DFT results

At the r2SCAN level, the CsCl-type RhGa (100) surface (half a plane of Ga termination above Rh) shows an electron work function of 4.4 eV.

According to r2SCAN, monoclinic Ti5FeSn2O (Cm, #8) has a net magnetization of 0.4 μB/atom.

At the r2SCAN+rVV10 level, Y6BiSb3As2 (C2/m) shows a modulus of rigidity (G) of 44.5 GPa, an elastic modulus (E) of 110 GPa, a lateral contraction ratio ν of 0.24, a crystal density of 6.20 g/cm3, a bulk modulus B of 69.6 GPa and a universal elastic anisotropy index of 0.90.

At the BEEF-vdW level, orthorhombic NiSi (nickel monosilicide) (Pmmn, #59) (+1.5% shear strain between [010] and [100]) (remark: without LO-TO splitting) shows a highest-frequency Γ mode without LO–TO splitting of 402 cm-1. Experimentally, NiSi (Pnma) has a highest zone-centre phonon of 398 cm⁻¹ (film, Raman scattering at room temperature).